Measured properties

Measurements on CaCrP2O7 (P-1, 22 atoms per cell, diffraction) yield a conventional cell volume of 260.6 Å³. By experiment, one obtains for K4CdCl6 (R-3c, hexagonal axes, Z = 6, diffraction) a conventional cell volume of 1824 Å³. Measurements on RbLaS2 (R-3m, hexagonal axes, Z = 3, Guinier powder diffraction) yield a conventional cell volume of 365.2 Å³. By experiment, one obtains for Ba2NiWO6 (Fm-3m, Z = 4, experimental value quoted from Iwakura et al.) a conventional cell volume of 524.8 Å³. By experiment, one obtains for N2H11Zn2C3P2O8 (P-1, Z = 2, 293 K, diffraction) a conventional cell volume of 498.1 Å³. By experiment, one obtains for Sr0.5Zr2(PO4)3 (alloy, R-3, hexagonal axes, Z = 6, ceramic, XRD Rietveld refinement) a conventional cell volume of 1532 Å³. By experiment, one obtains for Cs2CaAg2H4C6S6N6O2 (P21/c, Z = 2, 293 K, diffraction) a conventional cell volume of 1161 Å³. By experiment, one obtains for Nd3Co29Si4B10 (P4/nmm, 92 atoms per cell, diffraction) a conventional cell volume of 997 Å³.